DFT results

tetragonal ScCu₂Si₂ (#139) by PBEsol, quasi-harmonic to first order, at constant pressure → isobaric heat capacity Cp at room temperature (PBEsol) 113.5 J/(mol K)
cubic NeIr₄P₁₂ (#204), element: Ne by PBEsol, harmonic, at constant volume → constant-volume heat capacity at 298 K (PBEsol, harmonic approximation) 348 J/(mol K)
cubic CsVN₂ (#227) by r²SCAN+rVV10, harmonic, at constant volume → r²SCAN-calculated harmonic lattice heat capacity Cv at 298 K 78.0 J/(mol K)
alpha-CsCl (#221), at 1.5 GPa by PET-OMAD-S (machine-learned potential) → mean coefficient of linear thermal expansion at room temperature 34.47 ppm/°C, Grüneisen coefficient at a temperature of 300 K 2.043, heat capacity at constant pressure (300 K) 52.06 J/(mol K), standard entropy at 298.15 K 95.42 J/(mol K) [measured: CsCl (CsCl type, Pm-3m) at ambient pressure: Grüneisen parameter 2.043 (286 K); CsCl (Pm-3m) at ambient pressure: linear thermal expansion coefficient 46.3 10⁻⁶/K (293 K), heat capacity 12.6 cal/(mol K) (298 K), standard entropy 101.17 J/(mol K) (298 K)]
tetragonal Sc₄Ru₇SiAs₅ (#107) by a learned potential, quasi-harmonic to first order, at constant pressure, on a structure that the potential relaxed and DFT didn't → constant-pressure heat capacity at room temperature from a machine-learning potential 396 J/(mol K)
rhombohedral TiMo₂B₆ (#166) by PBEsol → mean coefficient of linear thermal expansion at room temperature 5.677 ppm/°C, Grüneisen coefficient at a temperature of 300 K 1.573, heat capacity at constant pressure (300 K) 147.60 J/(mol K), standard entropy at 298.15 K 123.39 J/(mol K)
orthorhombic Cs₂SnSb₂ (#72), temperature: 600 by PET-MAD, anharmonic (SCPH), on a structure that the potential relaxed and DFT didn't → SCPH vibrational entropy S_vib at 600 K (MLIP) 355.5 J/(mol K)
half-Heusler MgAuSn by PET-OMAD-S (machine-learned potential) → minimum optical phonon frequency ω_min at the Γ point (imaginary modes negative) 132.2 1/cm, mean coefficient of linear thermal expansion at room temperature 17.36 ppm/°C, Grüneisen coefficient at a temperature of 300 K 2.075, heat capacity at constant pressure (300 K) 74.07 J/(mol K), standard entropy at 298.15 K 116.97 J/(mol K)
cubic Ca₂OsH₆ (#225) by PBEsol, quasi-harmonic to first order, at constant pressure → isobaric heat capacity Cp at room temperature (PBEsol) 117.0 J/(mol K)
hcp Mg (P63/mmc) by PET-OMAD-S (machine-learned potential) → mean coefficient of linear thermal expansion at room temperature 25.30 ppm/°C, Grüneisen coefficient at a temperature of 300 K 1.547, heat capacity at constant pressure (300 K) 24.32 J/(mol K), standard entropy at 298.15 K 31.43 J/(mol K) [measured: linear thermal expansion coefficient 26.1 10⁻⁶/K (hcp, 293 to 373 K), Grüneisen parameter 1.51 (298 K, from measured expansion, compressibility, heat capacity), heat capacity 25 J/(mol K) (hcp, 293 to 373 K), standard entropy 32.68 J/(mol K) (hcp (A3), 298 K)]
skutterudite NiP₃ by r²SCAN, quasi-harmonic to first order, at constant pressure, with the electrons' part, if any → constant-pressure heat capacity Cp at room temperature computed with the r2SCAN functional 86.8 J/(mol K)
KNaSn2O3 (R32) by a learned potential, harmonic, at constant volume, on a structure that the potential relaxed and DFT didn't → MLIP harmonic CV(298 K) 151.2 J/(mol K)
half-Heusler MgAgSb by PBEsol → minimum optical phonon frequency ω_min at the Γ point (imaginary modes negative) 137.6 1/cm, mean coefficient of linear thermal expansion at room temperature 16.13 ppm/°C, Grüneisen coefficient at a temperature of 300 K 1.840, heat capacity at constant pressure (300 K) 74.25 J/(mol K), standard entropy at 298.15 K 118.95 J/(mol K) [measured: linear thermal expansion coefficient 21 10⁻⁶/K (300 to 693 K, high-temperature powder X-ray diffraction)]
rhombohedral LaNiO₃, j: 0.5, double counting: following, kelvin: 600 by PBEsol+DMFT at 600 K with J = 0.5 eV, paramagnetic → Eg (DMFT, paramagnetic) 0.0 eV, DMFT mass enhancement 2.0, DMFT-calculated electronic heat capacity coefficient per f.u. 8.3 mJ/(mol K²), largest PM-state long-lived site magnetic moment along one axis calculated with DMFT 0.4 Bohr magnetons, highest DMFT-calculated instantaneous local moment along the quantization axis 1.26 Bohr magnetons [measured: LaNiO3 (R-3c): band gap 0 eV (a metal, no gap), Sommerfeld coefficient 11.7 mJ/(mol K²) (on a single crystal)]
rock salt ZrC, at 6 GPa by PET-OMAD-S (machine-learned potential) (remark: doubtful: the result may have an error that comes from the set-up or the analysis) → heat capacity at constant pressure (300 K) 37.64 J/(mol K), standard entropy at 298.15 K 33.28 J/(mol K) [measured: ZrC (Fm-3m) at ambient pressure: heat capacity 38 J/(mol K); ZrC (cubic, Fm-3m) at ambient pressure: standard entropy 33.3 J/(mol K) (298 K)]
rhombohedral LiSnSb (#160) by PBEsol, quasi-harmonic to first order, at constant pressure, with the electrons' part, if any → isobaric heat capacity Cp at room temperature (PBEsol) 73.5 J/(mol K)